Simulation summary

crystal & symmetry & theory & λ$_L$ [nm] & superconducting coherence length [nm] & electronic heat capacity coefficient renormalised by electron-phonon coupling [mJ/(K² mol of formula units)] & D(E$_F$) including both spins [per eV per atom] & plasma energy ħω_p [eV] & rms electron speed at E$_F$ [×10⁶ m/s] & experimental value \\
\hline
Al & Fm-3m & r²SCAN & 19 & 4900 & 1.2 & 0.38 & 12.4 & 1.57 & Sommerfeld coefficient = 1.35 mJ/(mol K²) (from the low-temperature heat capacity), plasma energy = 12.5 eV (298 K, intraband Drude strength, optical) \\